Simulation summary

Sr3ReN4 (space group #42) | r2SCAN | D_calc: 6.13 g/cm3 | E_hull (compound itself excluded from the hull): 143 meV/atom | crystal binding energy relative to isolated atoms: 4.84 eV/atom | DOS at the Fermi level: 0.41 per eV per atom
BaTi2N2Se2 (space group #71) | HSE06 | calculated smallest direct band-gap energy Eg,dir: 0.78 eV | D_calc: 5.43 g/cm3
BiGaO3 (space group Pcca) | r2SCAN | D_calc: 7.80 g/cm3 | E_hull (compound itself excluded from the hull): 16 meV/atom | crystal binding energy relative to isolated atoms: 4.41 eV/atom
BiSbTe3 (space group #12), freestanding sheet, 1 layer | r²SCAN+D3(BJ) | cleaving energy: 0.32 J m⁻²
rutile tin(IV) oxide | PBEsol (remark: without LO-TO splitting) | highest-frequency Γ mode without LO–TO splitting: 734 cm-1 [experimental value: highest zone-centre phonon 782 cm⁻¹ (rutile, single crystal, B2g)]
Nb2VCo (space group #187) | r2SCAN | maximum atomic magnetic moment μ_max: 1.23 Bohr magnetons | magnetization: 0.00 T | abs((N_↑ − N_↓)/(N_↑ + N_↓)) at EF: 0.0 % | E(lowest non-FM order) − E(FM): -13.3 meV per magnetic atom
Ba2FeSnO6 (space group #107) | r2SCAN | E_hull (compound itself excluded from the hull): 57 meV/atom
α-molybdenum diboride, at 16 GPa | PET-MAD-S 1.6 (machine-learned potential) | mean atomic volume: 8.2 Å³ per atom [experimental value: MoB2 (P6/mmm) at ambient pressure: volume 8.36 Å³/atom (diffraction)]
TiV2CN2 (space group #187) | PBEsol | mean atomic volume: 9.0 Å³ per atom
Hf3Ni2OsAl3 (space group #189), no spin | r2SCAN | D_calc: 10.67 g/cm3 | crystal binding energy relative to isolated atoms: 5.91 eV/atom | DOS at the Fermi level: 0.52 per eV per atom
GdPd5Cd4 (space group #83) | r2SCAN | calculated bandgap: 0.00 eV
LiLaPtAs2 (space group #129) | r2SCAN | calculated bandgap: 0.00 eV
CoPt2Ni (space group #25) | PBE | mean atomic volume: 13.5 Å³ per atom
Ta7Fe4Si2C7 (space group #107) | r2SCAN | E_f: -0.49 eV/atom
CsRbO (space group #11) | AFQMC on cohesion (with the RPA's size correction) | E_coh (AFQMC): 2.51 eV/atom | relative correlation contribution to the cohesive energy: 67 %
K6Pr4Te5 (space group #164) | r2SCAN (remark: 4f moments left out) | magnetic moment: 0.00 μB per atom
Ca4GeS5 (space group I4/mmm) | r²SCAN with spin-orbit coupling | valence-band-edge spin splitting calculated with r²SCAN: 0.000 meV | r2SCAN-calculated Rashba SOC parameter α of the VB edge: 0.00 eV Å | r2SCAN spin splitting at the conduction band minimum: 0.000 meV | Rashba coupling strength αR at the bottom of the conduction band in r2SCAN: 0.00 eV Å | r2SCAN VBM valley splitting: 0.000 meV
gadolinium orthoaluminate (space group #167) | PBE | maximum atomic magnetic moment μ_max: 6.80 Bohr magnetons | magnetization: 0.00 T | E(lowest non-FM order) − E(FM): -4 meV per magnetic atom [experimental value: GdAlO3 (Pnma): ordered moment 6.1 μB (for Gd, below 0.83 of the Néel temperature, neutron diffraction)]
CuRuO3 (space group #5) | r²SCAN linear response, Monte Carlo | Néel temperature from linear-response theory: 220 K
OsO2 (space group P42/mnm) | PBEsol | E_f: -0.97 eV/atom [experimental value: formation enthalpy -294.6 kJ/mol (tetragonal, 298 K)]
LuSc3N4 (space group #221), start: HSE06 | G₀W₀@HSE06 | smallest direct quasiparticle gap from G0W0 on top of HSE06: 1.21 eV | difference between the lowest direct and fundamental band gaps (E_dir − Eg) from G₀W₀ on top of HSE06: 0.00 eV
tantalum oxydichloride (space group #12) | r²SCAN+rVV10 | magnetic moment: 0.00 μB per atom
bismuth selenide iodide (space group #62) | r²SCAN+rVV10 (remark: without LO-TO splitting) | highest-frequency Γ mode without LO–TO splitting: 181 cm-1 [experimental value: BiSeI (Pnma): highest zone-centre phonon 181 cm⁻¹ (film, Raman)]
SrBiO2I (space group #63) | HSE06 | calculated smallest direct band-gap energy Eg,dir: 4.29 eV | D_calc: 6.48 g/cm3
LaIBr2 (space group #63) | r²SCAN+rVV10 | mean atomic volume: 32.4 Å³ per atom
NaSiP (space group R3m) | PBE | calculated bandgap: 0.65 eV
BaNi2P2 (space group #139) | r²SCAN+rVV10, from the optical spectrum | conduction-electron plasma energy: 5.02 eV
Ba4Fe3ZrO12 (space group Im-3) | PBE | mean atomic volume: 13.4 Å³ per atom
caesium sodium bismuth chloride (space group #225) | r2SCAN | magnetic moment: 0.00 μB per atom
Y3Sc2Al5B20 (space group #12) | r2SCAN | E_f: -0.53 eV/atom
B2NP (space group #115), -0.5% uniaxial strain along [001] | r2SCAN | mean transverse strain ε_trans: 0.100 %
ordered Zr0.25Ti0.25Hf0.5N (space group #119) | PET-MAD-S 1.6 (machine-learned potential) | C44: 96.17 GPa | Voigt-Reuss-Hill Poisson ratio ν_VRH: 0.251 | polycrystalline longitudinal sound velocity: 6.325 km/s | speed of sound (shear waves, polycrystal): 3.646 km/s | Debye temperature from elastic constants: 536.7 K